At the PET-OMAD-S (machine-learned potential) level, pyrite-type rhodium diselenide in Pa$\bar{3}$ shows an atomic volume of 17.9 Å³/atom. When it is measured, the volume is 17.84 Å³/atom (diffraction).